With GGA-PBEsol, we obtain for AgRaSF (#129) an elastic Debye temperature of 222.8 K.
With r²SCAN, we obtain for intermetallic Ta6NiAl2 (#189) an interband ε2 (3 eV) of 18 and an interband ε2 (5 eV) of 13.
Calculations on an electron trapped by its own lattice distortion in lutetium stannate (Lu2Sn2O7) (#227) with r²SCAN (remark: no self-trapped carrier was found) yield a trapping energy of 0.00 eV.
With r2SCAN+rVV10, we obtain for Cu2GeTe2Se (#44) a states at Fermi level with spin-orbit coupling of 0.18 per eV per atom.
Calculations on hole-type charge carriers in Na2P2S6 (#11) with r2SCAN + SOC yield a highest power factor over relaxation time (300 K) of 13 ×10¹⁰ W/(m K² s), a highest power factor over relaxation time (600 K) of 18 ×10¹⁰ W/(m K² s) and a highest power factor over relaxation time (900 K) of 19 ×10¹⁰ W/(m K² s).
With r²SCAN, we obtain for vaterite-type erbium borate (#15) (at a temperature of 600 K) a cubic forces at classical thermal displacements percent of harmonic of 16, a four phonon percent of heat carrying phonons scattering of 11 and a tunnelling percent of conductivity of 21.
Calculations on K2Fe(SO4)2·2H2O (#2) with r2SCAN+U yield an electrons per atom (filled shells, K 3p) of 6.0, a band centre from the valence band top (filled shells, K 3p) of -12.55 eV, an electrons per atom (filled shells, Fe 3d) of 6.2, a band centre from the valence band top (filled shells, Fe 3d) of -3.09 eV, an electrons per atom (filled shells, H 1s) of 0.4 and a band centre from the valence band top (filled shells, H 1s) of -8.70 eV.
Calculations on a two-dimensional (2D) nanosheet of ordered W0.5Mo0.5S0.5Se1.5 (#26) (N = 2 layers) with HSE06+D3 yield a cleavage energy of 0.38 J/m2.
Calculations on the potassium copper vanadium bromide KCuVBr5 (#15) with r2SCAN+U+rVV10 yield a net moment of 0.25 μB/atom.
Calculations on a film of TaS3 (10-2) on SnO2 (110), fit 2 with r2SCAN+rVV10 (remark: this method failed a lab check: work of separation) yield a work of separation of 0.612 J/m².
Calculations on Al on Ge's site next to P on Ge's site in diamond-cubic Ge (Fd-3m) with HSE (remark: shallow levels aren't counted) yield an only stable charge of 0 e.
Calculations on hole-type charge carriers in bismuth copper sulfide Bi5CuS8 (#5) with HSE06 + SOC yield a highest power factor over relaxation time (300 K) of 9.4 ×10¹⁰ W/(m K² s), a highest power factor over relaxation time (600 K) of 21 ×10¹⁰ W/(m K² s) and a highest power factor over relaxation time (900 K) of 30 ×10¹⁰ W/(m K² s).
With Boltzmann equation in PET-MAD, on a structure that the potential relaxed and DFT didn't, we obtain for the barium ruthenium oxide Ba3Ru2O9 (#167) (temperature: 300) a mean lattice thermal conductivity at 300 K by the Boltzmann equation in a learned potential of 2.28 W/(m K), a lattice thermal conductivity in its best direction at 300 K by the Boltzmann equation in a learned potential of 2.41 W/(m K), a lattice thermal conductivity in its worst direction at 300 K by the Boltzmann equation in a learned potential of 2.00 W/(m K), a ratio of the best direction's lattice thermal conductivity to the worst's at 300 K by the Boltzmann equation in a learned potential of 1.21, a mean lattice thermal conductivity with one isotope of each element at 300 K by the Boltzmann equation in a learned potential of 2.29 W/(m K) and a mean width of the phonons, as a share of their frequency, at 300 K by the Boltzmann equation in a learned potential of 2.29 %.
Calculations on TiSeS (#160) (temperature: 300) with r2SCAN+rVV10 yield a lattice thermal conductivity along c at 300 K by the Boltzmann equation in r2SCAN of 3.64 W/(m K). When TiSeS (alloy, P-3m1) is measured, the thermal conductivity is 0.96 W/(m K) (300 K, less the electrons' part).
Calculations on SrHfB2O6 (#148) with r²SCAN yield a mean electron mass of 1.60 m_e.
With r²SCAN, we obtain for crystalline TiWN2 on amorphous HfO2 with 2 O/nm² between them (remark: a learned potential made the glass) a work function of the parted electrode of 4.749 eV and a unrelaxed work of separation of 3.787 J/m².